As measured, PbSeO3 (P21/m) has a formation enthalpy of -532.08 kJ/mol (single crystal, 298 K, solution calorimetry). We ran DFT (r2SCAN) on molybdomenite (PbSeO3) and found that its ΔH_f is -1.12 eV/atom. When Mn2BeB2 [#127] is calculated with DFT (r2SCAN), the ΔH_f is -0.40 eV/atom. When K2Ni2CoF9 [P3m1] is calculated with r2SCAN+U, the ΔH_f is -2.51 eV/atom. In the lab, TiRu (Pm-3m) shows a formation enthalpy of -154 kJ/mol (by calorimetry). We ran DFT (PBEsol) on CsCl-type TiRu and found that its ΔH_f is -0.76 eV/atom.